DFT results

delafossite AgAlO2 in R-3m | r²SCAN | calculated widest DOS gap near the Fermi level EF 1.865 eV | calculated electronic gap between occupied and empty levels 1.865 eV [experiment: band gap = 3.2 eV (3-layer polytype, powder, diffuse reflectance)]
KCuAlF6 in Pnma, (101) surface, ending in F over Cu and K | r²SCAN | Δz of surface F (positive away from the slab center) -0.03 Å